First-principles data

HISS run on Cl6 Cs1 In2 Y1 in R3 finished: calculated energy band gap = 4.7 eV
r²SCAN+rVV10 run on Cl6 Na1 Pu1 in Fm-3m finished: net magnetization = 0.0 μB per atom
r²SCAN+rVV10 run on La4 S2 Sb1 Se1 in P2/m finished: optical reflectivity R at 450 nm = 27 %, optical reflectivity R at 550 nm = 22 %, optical reflectivity R at 633 nm = 15 %, optical reflectivity R at 650 nm = 15 %
r²SCAN+rVV10 run on C2H10MgN8O4 in P2_1/c finished: carbon 2p occupation number per atom = 2.6, centre of gravity of the occupied C 2p states with respect to the top of the valence band = -4.33 eV, oxygen 2p occupation number per atom = 5.1, centre of gravity of the occupied O 2p states with respect to the top of the valence band = -3.06 eV, nitrogen 2p occupation number per atom = 3.4, centre of gravity of the occupied N 2p states with respect to the top of the valence band = -3.00 eV
r²SCAN run on Ag1 Au4 in Immm finished: C44 = 32.3 GPa, C55 = 13.2 GPa, C66 = 32.6 GPa
r²SCAN+rVV10 run on C18H12Br2N2Pd in P-1 finished: carbon 2p occupation number per atom = 2.8, centre of gravity of the occupied C 2p states with respect to the top of the valence band = -5.10 eV, bromine 4p occupation number per atom = 5.5, centre of gravity of the occupied Br 4p states with respect to the top of the valence band = -1.22 eV
GW (G0W0 from r²SCAN) run on AgGaS2 in R-3m, +2.25% shear strain between [11-20] and [1-100] finished: calculated energy band gap = 1.8 eV; vs observed: unstrained AgGaS2 (I-42d): band gap 2.75 eV (298 K)
r²SCAN run on Ag1 Ba1 F6 Pd1 in P1 finished: average phonon frequency of the Ag atoms = 61 cm⁻¹, average phonon frequency of the Ba atoms = 103 cm⁻¹, average phonon frequency of the Pd atoms = 218 cm⁻¹, average phonon frequency of the F atoms = 259 cm⁻¹
r²SCAN run on C2 F1 Na2 O6 Yb1 in C2/c finished: distance to the convex hull = 14 meV per atom, E_coh = 5.40 eV atom⁻¹, density = 4.06 g cm⁻³, E_form (SOC) = -2.296 eV atom⁻¹
r²SCAN+U run on Ba1 La2 Mn1 O6 in P2_1 finished: largest atom-resolved magnetic moment = 2.65 Bohr magnetons, Js = 0.00 T, energy of the lowest non-ferromagnetic order relative to the ferromagnetic state = -2 meV per magnetic atom
PBE0@PBE run on Ga2 In2 S1 Se3 in P3m1, neutral Se on the S site (Se_{S}), 32-atom host supercell finished: calculated largest energy gap near the Fermi level = 2.088 eV, calculated gap between the highest occupied and lowest unoccupied levels = 2.088 eV
r²SCAN run on β-Au2CuAl finished: maximum phonon frequency = 254 cm⁻¹
r²SCAN+U+rVV10 run on CdI2-type NiO2 finished: bulk modulus B = 85 GPa
HSEsol run on cubic Na3SbSe4 finished: volume = 26 Å^3/atom; vs observed: volume 26.38 Å³/atom (diffraction)
r²SCAN+rVV10 run on Br6 Gd1 In1 in C2 finished: In quadrupolar coupling constant CQ (absolute value) = 16.1 MHz, highest-frequency In NQR line = 2.65 MHz
r²SCAN run on Al1 B1 Cu2 S4 in I-4, T = 600 K finished: lattice heat conductivity = 3.2 W/m-K, phonon thermal conductivity of the isotopically pure crystal = 3.2 W/m-K, polycrystalline lattice thermal conductivity (100 nm grain size) = 1.9 W/m-K, phononic thermal diffusivity = 1.3 mm²/s, constant-volume volumetric heat capacity ρc_v = 2.43 MJ/(m³ K), heat-capacity-weighted anharmonic phonon linewidth as a percentage of frequency = 4.5
MS0 run on NbMoN in P3m1, (11-20) surface, 6.2 Å film finished: work function φ = 3.5 eV
r²SCAN run on La2PdPt3Ga2 in P3m1 finished: reflection dip wavelength λ_dip = 570 nm, dip reflectance = 40 %
r²SCAN run on Ba5IrAu2 in C2/c finished: average Bader volume of Ba = 35.6 Å^3, average Bader volume of Ir = 41.1 Å^3, average Bader volume of Au = 48.5 Å^3
r²SCAN run on Ge1 Li2 Mg1 O4 in Pmn2_1 (remark: without LO-TO splitting) finished: maximum zone-center phonon frequency (no LO-TO splitting) = 772 cm⁻¹
r²SCAN run on Cu1 Ge2 Mn1 Y1 in I-4m2 finished: volume-normalized absorption cross section of a small nanosphere in water (400–700 nm) = 15 μm²/μm³, volume-normalized absorption cross section of a small nanosphere in water (700–1350 nm) = 5.8 μm²/μm³
r²SCAN run on Pd3 V1 in P6_3/mmc finished: optical reflectivity R at 450 nm = 61 %, optical reflectivity R at 550 nm = 63 %, optical reflectivity R at 633 nm = 63 %, optical reflectivity R at 650 nm = 63 %
r²SCAN+rVV10 with HSE06 band edges run on Bi2 O1 S2 in P4/nmm, O-site vacancy (V_{O}) (remark: further charges may be stable) finished: (1+/2+) CTL above the VBM = 1.28 eV, (1+/2+) CTL below the CBM = 0.00 eV, (0/1+) CTL above the VBM = 1.28 eV, donor ionization energy (0/1+) = 0.00 eV
r²SCAN+U run on Bi5 Co1 Fe4 O15 in P1 finished: unsigned on-site spin magnetic moment (Co, w/ SOC) = 2.73 Bohr magnetons, unsigned on-site spin magnetic moment (Fe, w/ SOC) = 3.76 Bohr magnetons
r²SCAN run on Co2 Mo3 Ni1 Si3 in P3m1, uniaxial [1-100] strain of +2% finished: volume = 14 Å^3/atom
r²SCAN+rVV10 run on Br6 Na2 Zr1 in P-31m finished: Zr quadrupolar coupling constant CQ (absolute value) = 1.04 MHz, highest-frequency Zr NQR line = 0.311 MHz, main component Vzz of the EFG tensor at Br = 12.5 ×10²¹ V/m², Br quadrupolar asymmetry parameter ηQ = 0.06, Br quadrupolar coupling constant CQ (absolute value) = 93.2 MHz, highest-frequency Br NQR line = 46.6 MHz
r²SCAN run on Al1 F7 Sn1 in Imma finished: average discharge voltage to a 1.5 V cutoff vs. Li metal = 3.13 V, capacity for lithium uptake on discharge to 1.5 V = 385 mAh/g, volumetric change when discharged against lithium to a 1.5 V cut-off = 16 %
LDA (VWN) run on Cd1 Si1 Y1 in P-62m finished: density of states within about 0.2 eV of the Fermi energy = 0.774 states/eV per atom
r²SCAN run on Ba2 Ca1 Ru1 Se6 in I4/m finished: net magnetization = 0.0 μB per atom
r²SCAN+rVV10 run on Ca4 Cu1 Rh1 Zn2 in P-6m2 finished: interband ε2 at 3 eV = 4.5, interband ε2 at 5 eV = 2.6
r²SCAN run on Co12 Mn5 Y2 in R-3m finished: main component Vzz of the EFG tensor at Y = 1.82 ×10²¹ V/m², Y quadrupolar asymmetry parameter ηQ = 0.00
r²SCAN+rVV10 run on orthorhombic NiGe (011)/orthorhombic AlInN2 (110) [wurtzite (10-10)] (remark: this method failed a lab check: work of separation) finished: work of separation per unit area = 2.29 J/m^2